Calculated properties

| compound | space group | case | functional | result | lab value |
|---|---|---|---|---|---|
| AlSe | P63mc, #186 | at the lattice parameters of GaSe | r²SCAN+D3(BJ) | elastic constant C33 45.53 GPa; elastic constant C44 11.35 GPa; Poisson's ratio (Hill average) 0.253 | - |
| SrAuSn | P4/nmm, #129 | - | DFT (PBEsol) | elastic constant C33 74.35 GPa; elastic constant C44 14.50 GPa; Drude plasma energy (mean over directions) 3.956 eV; Drude plasma energy (in the basal plane) 4.638 eV; Drude plasma energy (along c) 1.979 eV; resistivity times mean free path, ρλ (mean over directions) 17.78 10⁻¹⁶ Ω m² | - |
| Hg2SiSe4 | I-42m, #121 | at the lattice parameters of Hg2SiS4 | DFT (PBEsol) | elastic constant C33 60.19 GPa; elastic constant C44 19.99 GPa; Poisson's ratio (Hill average) 0.392; longitudinal speed of sound in a polycrystal 3.119 km/s; transverse speed of sound in a polycrystal 1.314 km/s; elastic Debye temperature 153.2 K | - |
| orthorhombic ZnSb | Pbca, #61 | - | DFT (PBE) | elastic constant C33 84.8 GPa; elastic constant C44 19.1 GPa; elastic constant C66 30.1 GPa | - |
| Ti3MoC3N | R3m, #160 | - | DFT (PBEsol) | elastic constant C33 533.8 GPa; elastic constant C44 222.2 GPa; Poisson's ratio (Hill average) 0.221; longitudinal speed of sound in a polycrystal 9.648 km/s; transverse speed of sound in a polycrystal 5.771 km/s; elastic Debye temperature 889.0 K | - |
| Ca4LaO(BO3)3 | Cm, #8 | - | revTPSS | elastic constant C33 151 GPa; elastic constant C44 32.0 GPa; elastic constant C66 44.8 GPa | - |
| Ta4V5 | I4/mmm | on the lattice of Ta4Nb5 | DFT (PBEsol) | elastic constant C33 152.3 GPa; elastic constant C44 22.57 GPa; Poisson's ratio (Hill average) 0.379; longitudinal speed of sound in a polycrystal 3.721 km/s; transverse speed of sound in a polycrystal 1.645 km/s; elastic Debye temperature 212.6 K | - |
| MgSc2CSn | P4/mmm, #123 | - | r2SCAN meta-GGA | elastic constant C33 187.1 GPa; elastic constant C44 83.46 GPa; Poisson's ratio (Hill average) 0.169; longitudinal speed of sound in a polycrystal 6.841 km/s; transverse speed of sound in a polycrystal 4.317 km/s; elastic Debye temperature 538.5 K | - |
| rock-salt LaS | Fm-3m, #225 | - | AM05 | elastic constant C33 213 GPa; elastic constant C44 22.7 GPa; elastic constant C66 22.7 GPa | - |
| orthorhombic CsPbBr3 | Pnma, #62 | - | r2SCAN meta-GGA | elastic constant C33 20.5 GPa; elastic constant C44 5.9 GPa; elastic constant C66 6.9 GPa | - |
| rhombohedral LaAlO3 | R-3c | - | revPBE+D3 | elastic constant C33 374 GPa; elastic constant C44 111 GPa; elastic constant C66 87.9 GPa | C33 411 GPa (Brillouin scattering and ultrasound), C44 121 GPa (Brillouin scattering and ultrasound), C66 93 GPa (Brillouin scattering and ultrasound) |
| cubic BaF2 | Fm-3m | - | revTPSS | elastic constant C33 89.4 GPa; elastic constant C44 25.0 GPa; elastic constant C66 25.0 GPa | C44 25.3 GPa (frankdicksonite, single crystal, 298 K) |
| zinc-blende CuBr | - | - | r2SCAN meta-GGA | elastic constant C33 57.9 GPa; elastic constant C44 17.1 GPa; elastic constant C66 17.1 GPa | C44 14.7 GPa |
| antifluorite Mg2Ge | - | - | r²SCAN0 | elastic constant C33 130 GPa; elastic constant C44 51.0 GPa; elastic constant C66 51.0 GPa | C44 46.5 GPa |
| Fe3GaSb2 | P6/mmm, #191 | - | DFT (PBEsol) | elastic constant C33 231.1 GPa; elastic constant C44 60.56 GPa; highest zone-centre vibration of the computed cell 313.8 cm⁻¹; largest spin moment on one atom 1.506 μB; Poisson's ratio (Hill average) 0.318; longitudinal speed of sound in a polycrystal 4.935 km/s | - |
| perovskite NaMnF3 | - | - | r²SCAN+rVV10 | elastic constant C33 96.7 GPa; elastic constant C44 21.2 GPa; elastic constant C66 28.3 GPa | - |
| La2Nb2O5S2 | I4/mmm, #139 | - | DFT (PBEsol) | elastic constant C33 211.6 GPa; elastic constant C44 36.95 GPa; Poisson's ratio (Hill average) 0.310 | - |
| Hf3PtZn2 | P-3m1, #164 | - | DFT (PBEsol) | elastic constant C33 219.1 GPa; elastic constant C44 18.49 GPa; Drude plasma energy (mean over directions) 3.476 eV; Drude plasma energy (in the basal plane) 3.458 eV; Drude plasma energy (along c) 3.512 eV; resistivity times mean free path, ρλ (mean over directions) 12.93 10⁻¹⁶ Ω m² | - |
| TiTaZn4 | P4/mmm | - | HSE06 hybrid DFT | elastic constant C33 151.6 GPa; elastic constant C44 101.5 GPa; Poisson's ratio (Hill average) 0.263; longitudinal speed of sound in a polycrystal 4.784 km/s; transverse speed of sound in a polycrystal 2.714 km/s; elastic Debye temperature 362.0 K | - |
| Ba2PdCuSb2 | P-6m2, #187 | - | DFT (PBEsol) | elastic constant C33 72.79 GPa; elastic constant C44 27.16 GPa; Drude plasma energy (mean over directions) 3.082 eV; Drude plasma energy (in the basal plane) 3.771 eV; Drude plasma energy (along c) 0.251 eV; resistivity times mean free path, ρλ (mean over directions) 34.55 10⁻¹⁶ Ω m² | - |
| Ca4Au3Bi | R-3m, #166 | - | DFT (PBEsol) | elastic constant C33 54.68 GPa; elastic constant C44 21.48 GPa; highest zone-centre vibration of the computed cell 197.9 cm⁻¹; Poisson's ratio (Hill average) 0.319; longitudinal speed of sound in a polycrystal 3.019 km/s; transverse speed of sound in a polycrystal 1.558 km/s | - |